DFT results

Calculations on NaNbO2F2 (space group P21/c, #14) with DFT-r2SCAN yield a static relative permittivity of 14.

Calculations on K2BaHgAs2 (space group Pmc21, #26) with r²SCAN+rVV10 yield an average Bader charge of K of 0.73 e, an average Bader charge of Ba of 1.32 e, an average Bader charge of Hg of -0.19 e and an average Bader charge of As of -1.30 e.

Calculations on an a-Al0.6La0.4O1.5/4H-SiC stack with r²SCAN with hybrid band edges (remark: a learned potential made the glass; this method failed a lab check: barrier for electrons) yield a conduction band offset ΔEc (positive if lower in 4H-SiC) of 1.008 eV.

With rVV10, we obtain for Cu2MoBr6 (space group R-3) an electronic DOS in a window of about ±0.2 eV centered on the Fermi energy of 0.749 states/eV per atom, a spin polarization around the Fermi energy of 94.90 % and a largest atomic spin magnetic moment of 2.075 μ_B.

With DFT-r2SCAN, we obtain for VPd12Bi3 (space group P4/mmm, #123) an average Bader charge of V of 1.26 e, an average Bader charge of Pd of -0.27 e and an average Bader charge of Bi of 0.66 e.

Experiment gives SrHgGeSe4 (Ama2) at ambient pressure a band gap of 2.42 eV (powder). With HLE16, we obtain for SrHgGeSe4 (space group Ama2) (at 3 GPa) a calculated energy band gap of 1.7 eV.

Calculations on Zr2TiAl (space group P4/mmm, #123) with DFT-r2SCAN yield a net magnetic moment μ of 0.0 μB per atom.

Calculations on Cs2RuClBr5 (space group I4mm) with DFT-HSE06 yield a mean atomic volume of 36 Å³/atom.